Simulation summary

crystal; space group; experiment; method; formation energy per atom [eV per atom]
PbAu2F8; I422; -; DFT-HSE06; -1.50
SrZn2Al2; I4/mmm, no. 139; -; DFT-r2SCAN; -0.33
Lu2MgGe2; P4/mbm; -; DFT-r2SCAN; -0.79
NaLiNb2O6; Pc, no. 7; -; DFT-r2SCAN; -2.75
CsKPtP2; Cmcm, no. 63; -; r²SCAN+rVV10; -0.69
KLaF4 (potassium lanthanum tetrafluoride); Cm, no. 8; -; DFT-r2SCAN; -4.02
InGaAl2P4; I-42m; -; DFT (LDA); -0.48
lautite (CuAsS); Pnma; formation enthalpy = -64.3 kJ/mol (at 298 K, by electromotive force measurements); r²SCAN+rVV10; -0.24
MgPt6Ag; Fm-3m, no. 225; -; DFT-PBE; -0.27
Cs2LiVS4; Fddd, no. 70; -; DFT-PBEsol; -1.23
ZrICl; P2/m, no. 10; -; r²SCAN+rVV10; -1.38
Li2BeCo2F8; I2_12_12_1, no. 24; -; r²SCAN+U; -2.83
CsThRe4P4; P4/mmm; -; DFT-PBE; -0.48
CuAl2Ge2As5; Imm2, no. 44; -; DFT-r2SCAN; -0.26
TiTaGe2; P4mm; -; PET-MAD-S 1.6 (machine-learned potential); -0.32
Gd2ScH3S3; P-6m2, no. 187; -; DFT-r2SCAN; -1.64
FeZrI; P-3m1, no. 164; -; r²SCAN+rVV10; -0.50
BaCl2 (barium dichloride); P4/nmm, no. 129; BaCl2 (Pnma): formation enthalpy = -858.5 kJ/mol (298 K, experimental value from the JANAF tables); DFT-r2SCAN; -2.90
1T-hafnium(IV) sulfide; P-3m1, no. 164; -; HSE06+D3; -1.77
Sb4As2Te3; P-3m1, no. 164; -; r²SCAN+rVV10; -0.05
WO3 (tungstia); R3c, no. 161; WO3 (P21/c): formation enthalpy = -201.45 kcal/mol (298 K, yellow form); r²SCAN+rVV10; -2.32
Sc2CrGa3; P6_3/mmc, no. 194; -; DFT-r2SCAN; -0.53
Ta2MoB2; P4/mbm, no. 127; -; DFT-r2SCAN; -0.77
TiO2 (titanium(IV) oxide); Pnma, no. 62; TiO2 (phase not stated): formation enthalpy = -944.7 kJ/mol, or -3.264 eV/atom (298 K); DFT-PBE; -3.05
CsRb2Br3; P-3m1, no. 164; -; DFT-r2SCAN; -2.00
Ni5W2O12; R-3, no. 148; -; r²SCAN+U; -1.55
Cu2ZnGa2Te5; C2, no. 5; -; DFT-r2SCAN; -0.38
ScYGaN3; P3m1, no. 156; -; PET-MAD-S 1.6 (machine-learned potential); -1.40
ScHfTe4I; Pmm2, no. 25; -; r²SCAN+rVV10; -0.97
Nb12AlGe2Sb; Fm-3; -; DFT-PBEsol; -0.29
Th5IrTe4; C2/m, no. 12; -; r²SCAN+rVV10; -1.24
Al2PAs; R3m, no. 160; -; DFT-PBEsol; -0.50